Computed values

| Crystal | Space group | System | Method | Remark | Result | experiment |
|---|---|---|---|---|---|---|
| (110) cubic Al$_8$As$_7$Sb surface | F-43m | Al$_4$SbAs$_3$-terminated, with Al$_4$As$_4$ beneath, from the bulk band edges | DFT (r2SCAN) | - | VBM depth below vacuum 5.42 eV | - |
| KAgCu2Cl4 | I222 | - | r2SCAN+rVV10 shifted to the HSE06 gap | - | refractive index at 589 nm for light polarized along a 1.92; real part of the refractive index for E ∥ b at 589 nm 1.88; n (E ∥ c, λ = 589 nm) 1.88 | - |
| C2/c Al2Ge2O7(100) on Pnma SrCaSi(001) | - | - | r2SCAN+rVV10 with HSE06 band edges | - | valence band offset (Al$_2$Ge$_2$O$_7$ relative to SrCaSi) -5.27 eV; conduction band offset (Al$_2$Ge$_2$O$_7$ relative to SrCaSi) -0.45 eV | - |
| CdO$_6$Sn$_5$ | - | 2D sheet, -1.6% in-plane biaxial strain | DFT (PBEsol) | doubtful | VBM depth below vacuum 4.83 eV | - |
| amorphous LaAlO3 | - | P on Al's site | hybrid DFT (HSE06) | this method failed its lab check; a learned potential made the glass; the carrier often lies away from the defect | σ[ε(+2/+1)] over sites, level referenced to the VBM 0.21 eV; σ[ε(+1/0)] over sites, level referenced to the VBM 0.63 eV | - |
| (001) monoclinic AsMgPSi surface | Cc | terminated by a half layer of AsP, with MgSi beneath, from the bulk band edges | hybrid DFT (HSE06) | - | VBM depth below vacuum 5.96 eV | - |
| monoclinic Pb$_2$S$_3$TeZn$_2$ | Pm | - | hybrid DFT (HSE06) | - | lowest optical phonon frequency at Γ (imaginary shown as negative) 39.88 1/cm | - |
| orthorhombic AlNaP$_2$S$_6$ | Fdd2 | - | DFT (r2SCAN) | - | CBM effective mass 0.88 m0 | - |
| orthorhombic Mo$_5$O$_{16}$Te | Pma2 | - | hybrid DFT (HSE06) | - | theoretical band gap 0.61 eV | - |
| monoclinic NSSe$_2$Y$_4$ | P2/m | - | DFT (r2SCAN) | - | reflectance at 450 nm 16 %; reflectance at 550 nm 41 %; reflectance at 633 nm 51 %; reflectance at 650 nm 52 % | - |
| tetragonal Al$_5$Ca$_2$Zn$_3$ | P-4m2 | - | DFT (r2SCAN) | - | CIELAB lightness 82; a* 3; b* -2; chroma C* 4 | - |
| monoclinic Mn$_2$Se$_8$Zr$_3$ | C2/m | - | r2SCAN+rVV10 | - | zz component of the Mn electric-field-gradient tensor in its principal axis system 0.80 ×10²¹ V/m²; Mn-site field-gradient asymmetry parameter 0.03; size of the Mn NMR quadrupolar coupling C$_Q$ 6.41 MHz; maximum manganese nuclear quadrupole resonance (NQR) frequency 1.92 MHz | - |
| triclinic C$_5$H$_6$N$_4$ | P-1 | - | r2SCAN+rVV10 | - | B$_0$ 16 GPa | - |
| Pt5AlGe | P4/mmm | - | DFT-LDA | - | DOS near E$_F$ (about ±0.2 eV) 0.451 states/eV per atom | - |
| tetragonal GeRu$_2$V | P4/mmm | - | r2SCAN+SOC | - | μ$_{orb}$ of V (spins ∥ c) -0.016 μ_B; m$_L$(V) with spins along the a direction -0.006 μ_B | - |
| orthorhombic Ag$_2$BaGeS$_4$ | I222 | - | DFT (r2SCAN) | - | CBM effective mass 0.30 m0 | - |
| dhcp Pd | - | - | DFT (r2SCAN) | - | atomic volume 15.0 Å3/atom | Pd (Fm-3m): volume = 14.71 Å³/atom (diffraction) |
| cubic F$_6$ScY | Fm-3m | - | DFT (r2SCAN) | - | density 2.79 g/cm^3; energy relative to competing phases 53 meV/atom; cohesion energy 6.00 eV atom⁻¹ | - |
| monoclinic Er$_3$NdS$_6$ | P2$_1$/m | - | DFT (r2SCAN) | - | C$_{44}$ 41.0 GPa; C$_{55}$ 38.8 GPa; C$_{66}$ 27.7 GPa; C$_{15}$ 0.5 GPa; C$_{25}$ -1.0 GPa; C$_{35}$ -9.6 GPa | - |
| chalcopyrite CaGeN$_2$(001)/tetragonal ZnGeP$_2$(100) interface | - | - | r2SCAN+rVV10 | - | work of separation per unit area 1.81 J/m2; minimum interfacial distance 1.66 Å; interface dipole potential -1.73 eV | - |
| purple plague (Al$_2$Au) | - | - | PBEsol+SOC | - | high-energy cut-off of the phonon spectrum 40 meV | - |
| trigonal Hg$_2$Mg$_2$SSe$_3$ | P3m1 | - | DFT (r2SCAN) | - | ΔH$_f$ -0.86 eV atom⁻¹ | - |
| tetragonal InRu$_2$Sc | P4/mmm | - | DFT (r2SCAN) | - | volume magnetization μ$_{0M}$ 0.099 T; spin polarisation P(E$_F$) -45 % | - |
| alabandite (MnS) | - | 300 K | DFT (r2SCAN) | These force constants put the top of the spectrum at 303 cm⁻¹, where frozen waves give 320, so the fit is doubtful | κ$_L$ 5.9 W m-1 K-1; κ$_L$ (isotopically pure) 5.9 W m-1 K-1; lattice thermal conductivity at a grain size of 100 nm 3.3 W m-1 K-1; lattice thermal diffusivity 2.6 mm²/s; constant-volume volumetric heat capacity ρc_v 2.25 MJ/(m³ K); anharmonic linewidth/frequency (heat-capacity-weighted, %) 6.6 | - |
| TlPb3Te4 | Pm-3m | - | DFT (r2SCAN) | - | shear elastic modulus 17 GPa; Young's modulus E 45 GPa | - |
| monoclinic Ba$_2$CdH$_6$O$_{16}$P$_4$ | P2$_1$/c | - | DFT (r2SCAN) | - | B/G 2.38; P-wave velocity V$_P$ 4.95 km s⁻¹; transverse speed of sound 2.57 km s⁻¹; average sound velocity 2.87 km s⁻¹; Debye temperature θ$_D$ 378 K; minimum phonon thermal conductivity 1.1 W m-1 K-1 | - |
| tetragonal ZnZr$_5$ | P4/mmm | - | DFT (PBEsol) | - | ΔH$_f$ -0.08 eV atom⁻¹ | - |
| monoclinic Li$_2$STe$_3$Tl$_2$ | C2 | - | HSEsol | - | theoretical band gap 1.36 eV | - |
| cubic Au$_3$Bi$_4$Y$_3$ | I-43d | Vac$_\text{Y}$ defect | r2SCAN+rVV10 with HSE06 band edges | further charges may be stable | ZPL energy for electron capture by the -1 charge state 0.39 eV; reorganization energy for electron capture by the q = -1 defect 0.55 eV; mean phonon energy ħω for electron capture at q = -1 4 meV; lower-bound Huang-Rhys factor for capture of an electron by the defect with charge -1 139.3; configuration-coordinate crossing-point barrier for electron capture by the -1 charge state 0.01 eV | - |
| wurtzite-derived Mg2SbN3 | Cmc21 | - | diffusion Monte Carlo on cohesion (with LDA's fixed nodes) | - | diffusion Monte Carlo cohesive energy 3.96 eV atom⁻¹ | - |
| rhombohedral Ba$_3$IrO$_6$Sc | R-3c | - | DFT (r2SCAN) | - | shear elastic modulus 55.5 GPa; Young's modulus E 144 GPa; ν 0.29; density 7.28 g/cm^3; inverse volume compressibility 116 GPa; universal anisotropy factor A$_U$ 0.31 | - |
| trigonal F$_9$NaRb$_3$Zn$_2$ | P-3m1 | - | hybrid DFT (HSE06) | - | theoretical energy gap for one spin direction 8.07 eV | - |